[r2SCAN+rVV10] amorphous As49Ge21Te20S10 (remark: a learned potential made the glass; its conductivities tend to be high): Cahill–Pohl κ_min at room temperature = 0.34 W/(m K), Cahill-Pohl minimum thermal conductivity at high temperature = 0.35 W/(m K), longitudinal sound velocity vl = 2.73 km/s, transverse speed of sound = 1.50 km/s
[DFT (r2SCAN)] cubic NiAu2Zn (#225): optical reflectivity R at 450 nm = 55 %, optical reflectivity R at 550 nm = 59 %, optical reflectivity R at 633 nm = 63 %, optical reflectivity R at 650 nm = 63 %
[DFT (r2SCAN)] hexagonal SrScSi4N7 (10-10) surface (#186), outermost layer N, subsurface SrSi (out of SrScSi), 2 N, Sc (out of SrScSi), 2 Si, 2 N and Si2N3, from the bulk band edges: surface ionisation energy = 4.38 eV
[DFT (r2SCAN)] orthorhombic Ba2TaO5 (#62): volume magnetization μ0M = 0.091 T
[DFT (PBEsol)] LaPd4In2, (101)-cut slab, about 9 Å thick, orientation given in the ordered crystal's axes, with tin in place of the outermost indium: average nearest-neighbour interatomic distance = 2.738 angstrom, distance between the outermost atomic planes = 6.775 angstrom, distance from a substituted site to the nearest host atom in the film = 2.734 angstrom
[TPSS] Hf3TiIn (Imm2), +3% uniaxial strain along [100]: DOS within ~0.2 eV of EF = 1.045 states/eV per atom
[DFT (r2SCAN)] Gd2S3-type Sc2O3: position of the strongest infrared absorption band = 347 1/cm, intensity of the strongest IR band = 1844 km/mol, total IR intensity = 5589 km/mol, frequency of the highest polar LO mode = 716 1/cm
[r2SCAN shifted to the HSE06 gap] tetragonal Cs2SrV4O12 (#123): ordinary-ray index of refraction at a wavelength of 589 nm = 1.86, c-axis refractive index at 589 nm = 1.98
[HSEsol] orthorhombic ordered Cs0.5Rb0.5SrCl3 (#65): theoretical energy gap = 6.35 eV
[DFT (r2SCAN)] tetragonal ordered ZnSe0.2S0.8 (#119): bulk-to-shear modulus ratio = 2.20, longitudinal wave speed cL = 5.26 km/s, vt = 2.80 km/s, vm = 3.13 km/s, Debye temperature = 342 K, minimum lattice thermal conductivity κ_min = 0.82 W/(m K)
[r2SCAN with HSE06 band edges] YSc3O6 (Ia-3), N on O's site (remark: further charges may be stable): (+3/+2) level's depth below the conduction band minimum = 5.01 eV, (+2/0) level relative to the valence band maximum = 1.66 eV, (+2/0) level's depth below the conduction band minimum = 3.75 eV, (0/-1) level relative to the valence band maximum = 2.16 eV, (0/-1) level's depth below the conduction band minimum = 3.25 eV
[SOGGA] hexagonal NiSn (#194), cell parameters taken from PtSn: net spin moment = 0.00 μB/atom
[r2SCAN with HSE06 band edges] Rb2TbYO4 (P-3m1), Rb vacancy, in the growth that favours it most (remark: further charges may be stable): defect formation energy at mid-gap = -0.25 eV
[r2SCAN with HSE06 band edges] monoclinic Bi3InMo2O12 (#15), H(i): unpaired-spin count for q = +1 = 0.00, unpaired-spin count for q = 0 = 1, unpaired-spin count for q = -1 = 0.00
[r2SCAN+rVV10] tetragonal TlSe: n-type DOS effective mass = 0.58 m₀, NC (300 K) = 1.1e+19 cm^-3, energy difference between the first and second conduction bands = 1.36 eV, hole effective mass mp* = 0.44 m₀, m*_DOS,h = 0.48 m₀, Nv at room temperature = 8.4e+18 cm^-3; vs experiment: hole mass = 0.6 m_e (conductivity and Hall effect)
[DFT (r2SCAN)] trigonal CaSnRuO6 (#163): number of 5s electrons per tin atom in filled states = 0.6, occupied Sn 5s band center relative to the Fermi level = -6.32 eV, number of 5p electrons per tin atom in filled states = 0.8, occupied Sn 5p band center relative to the Fermi level = -4.25 eV, number of 4d electrons per ruthenium atom in filled states = 5.4, occupied Ru 4d band center relative to the Fermi level = -4.64 eV